| Compound | Space group | Case | Theory | Remark | Volume [Å³/atom] | measured |
|---|---|---|---|---|---|---|
| Au3V | P4/mmm | - | PET-MAD-S 1.6 (machine-learned potential) | not the ground state | 16.6 | - |
| beta-copper monoselenide | - | - | r2SCAN+rVV10 | - | 19.6 | CuSe (P63/mmc): volume = 19.31 Å³/atom (diffraction) |
| KLuSe2 | P-3m1 | -1% biaxial strain in the (10-10) plane | r2SCAN | - | 27.8 | - |
| SiH4 (monosilane) | C2/c | at p = 4 GPa | vdW-DF3-opt1 | - | 8.7 | - |